Na3Nd2TbSe6 in C2/m, monoclinic
functional: r2SCAN+rVV10
electron mass parallel to the a-axis: 0.45 m_0
electron effective mass along the b axis: 0.45 m_0
effective electron mass along c*: 0.62 m_0

Sr2Fe3O3S2 in Pbam, orthorhombic, temperature: 300 K
functional: r²SCAN
lattice thermal conductivity along the a axis within a single 100 nm grain: 1.2 W/(m·K)
lattice thermal conductivity along the b axis within a single 100 nm grain: 1.1 W/(m·K)
κ_L ∥ c (within one 100 nm grain): 2.0 W/(m·K)

Sc2MnSnC in P4/mmm, tetragonal
functional: r²SCAN
shortest Mn–C distance: 2.05 Å
shortest Sc–C distance: 2.28 Å
shortest Sc–Sn distance: 3.07 Å

PtP2 in Pnnm, orthorhombic, temperature: 300 K
functional: r²SCAN
100 × F_cubic/F_harmonic at classical thermal displacements: 10
percent 4-phonon contribution to τ⁻¹ of heat-carrying phonons: 3
percent of lattice heat conduction due to interband phonon tunneling: 0.00

InMo3Tc3Se8 in R3, rhombohedral
functional: r2SCAN+rVV10
shear modulus G: 37 GPa
tensile modulus: 92 GPa

cotunnite-type CaF2
functional: r²SCAN
cell volume per atom: 12.3 Å3/atom
experiment: CaF2 (Fm-3m): volume 13.58 Å³/atom (diffraction)

PdTe2 contact to 1L MoTe2
functional: r2SCAN+rVV10
energy per unit area to separate the interface into unrelaxed slabs: 0.287 J m-2
interface distance d: 3.65 Å
WF of the contact: 4.80 eV
E_vac(with sheet) − E_vac(without sheet): -0.257 eV

I-42d SiO2 (001) with a Pbcn W2C (111) overlayer
functional: r2SCAN+rVV10
minimum interfacial distance: 1.86 Å
interface dipole potential: -4.52 eV

Tl2BaMo2O8 in R-3m, rhombohedral
functional: HSE06
high-frequency dielectric constant: 3.71
refr. index: 1.93
linear birefringence: 0.007
optical reflectivity at photon energies below E_g: 0.100
α_e: 26.5 Å³ per formula unit

YRhIrB2 in I-4m2, tetragonal
functional: r²SCAN
yttrium 4d density of states at the Fermi energy per eV per yttrium atom: 0.35
rhodium 4d density of states at the Fermi energy per eV per rhodium atom: 0.19
iridium 5d density of states at the Fermi energy per eV per iridium atom: 0.20
boron 2p density of states at the Fermi energy per eV per boron atom: 0.17

ScO in R-3m, rhombohedral
functional: r²SCAN
unscreened free-carrier plasma energy ħω_p: 1.72 eV
lowest unscreened intraband plasma energy over electric-field directions: 0.70 eV
lowest plasmon energy ħω_pl: 3.39 eV
spectral width of the transmission window above the plasmon: 0.77 eV
plasmonic quality factor −ε_1/ε_2 at 633 nm: 0.25
α_s (opaque sample): 59 %

Ir2AuZn8 in Cmmm
functional: r²SCAN
width of the hyperbolic frequency range: 0.00 eV
avg. Im ε_inter for λ from 800 to 2500 nm: 41

Na2SO3 in P-3, trigonal
functional: HSE06
theoretical minimum direct energy gap: 6.72 eV
ρ: 2.62 g cm⁻³
decomposition energy ΔE_d (compound minus competing phases): 81 meV atom⁻¹
experiment: density 2.63 g/cm³ (printed as specific gravity)

BaZrGe2O7 in C2, monoclinic
functional: r²SCAN
remark: signs depend on the cell's orientation
r61: 0.30 pm/V
r63: 0.28 pm/V

La5C2Cl9 in P-1, triclinic
functional: r²SCAN
valence-band hole effective mass at an angle of 11° to c: 6.2 m_0
m_h at 15° to the (100) plane normal: 42 m_0

C20H36NiS8 in P-1, triclinic
functional: r2SCAN+rVV10
formation enthalpy: -0.12 eV atom⁻¹

MnFe2Al in I4/mmm, Ir substituting for Fe, 1 in 16
functional: PBEsol+DMFT
long-time d-shell moment in the paramagnet (maximum over sites): 2.420 Bohr magnetons
largest instantaneous d-electron local moment: 2.851 Bohr magnetons

Zn0.25Ni0.75Cr2O4 in Fd-3m, cubic, chemically disordered alloy
functional: r2SCAN+U
heat of mixing: 0.7 meV atom⁻¹
regular-solution coefficient of the mixing energy: 0.028 eV per shared site
ρ: 5.25 g cm⁻³
relative volume deviation from Vegard's law: 0.1 %

Co4Ni3Pd in P-6m2, hexagonal
functional: PBEsol+DMFT
long-time d-shell moment in the paramagnet (maximum over sites): 1.065 Bohr magnetons
largest instantaneous d-electron local moment: 1.700 Bohr magnetons
QP mass enhancement: 2.557

Na2Hg2CaBi2 in R-3m, rhombohedral, -2% (0001) biaxial strain
functional: TM
average DOS within approximately ±0.2 eV of the Fermi level: 0.397 states/eV per atom

Ni2SnP in Pnma
functional: r²SCAN
width of the hyperbolic frequency range: 0.00 eV
avg. Im ε_inter for λ from 800 to 2500 nm: 35

monoclinic Ba2BiSbO6, vacancy on the Ba sublattice (V(Ba)), at the defect's most favorable μ limit
functional: r2SCAN with HSE06 band edges
defect formation energy at mid-gap: -0.03 eV

Sr2Mg(BO3)2 in C2/m, monoclinic, (001) face
functional: r2SCAN+rVV10
surface ionisation energy: 4.18 eV

Ca12Al14O33 in I-4, tetragonal, p-type transport
functional: r2SCAN with spin–orbit coupling
remark: The holes are so heavy that they may hop rather than move in bands, which the calculation assumes
thermopower at 600 K for a doping level of 1e+18 cm⁻³: 729 μV/K
thermopower at 600 K for a doping level of 1e+19 cm⁻³: 530 μV/K
thermopower at 600 K for a doping level of 1e+20 cm⁻³: 330 μV/K

Hf4ZrC2N3 in I4mm, tetragonal, (110) face, film thickness 4.6 Å
functional: HISS
remark: doubtful
work function Φ: 2.90 eV

La3AlO in Pm-3m, cubic, in the unit cell of La3SnO
functional: AM05
remark: doubtful
average DOS within approximately ±0.2 eV of the Fermi level: 0.615 states/eV per atom

C10H6Cl2N2O2 in P21/c, monoclinic
functional: r2SCAN+rVV10 shifted to the HSE06 gap
direct optical absorption onset E_onset at 1 μm⁻¹: 3.98 eV
theoretical onset–gap separation (E_onset − E_gap): 0.55 eV
direct optical absorption onset E_onset at 10 μm⁻¹: 3.98 eV
direct-transition absorption coefficient α(589 nm): 0.00 per μm
ideal solar cell efficiency for a 0.5 μm thick absorber with direct absorption only: 0.0 %

LaRhIrAs2 in P4/nmm, tetragonal
functional: r²SCAN
DOS at the Fermi level (SOC included): 0.55 per eV per atom

TiTa2NbB4 in Pmm2, orthorhombic
functional: r²SCAN
Ti 3d orbital occupancy per atom: 2.9
occupied Ti 3d band centre relative to E_F: -2.00 eV
Ta 5d orbital occupancy per atom: 3.9
occupied Ta 5d band centre relative to E_F: -2.86 eV
Nb 4d orbital occupancy per atom: 4.1
occupied Nb 4d band centre relative to E_F: -2.94 eV

Ga2Al10AsP7Sb4 in Cm, monoclinic
functional: SCAN0
theoretical band gap: 1.04 eV

rhombohedral La2CoMnO6
functional: r2SCAN+U
La-site V_zz: 8.70 ×10²¹ V/m²
EFG asymmetry parameter η at the La site: 0.00
size of the La NMR quadrupolar coupling C_Q: 43.3 MHz
max. NQR freq. (La): 9.28 MHz
Co-site V_zz: 10.3 ×10²¹ V/m²
EFG asymmetry parameter η at the Co site: 0.00

Fe3Ni4 in I4/mmm, (110) surface
functional: r²SCAN
specific surface energy: 2.15 J m-2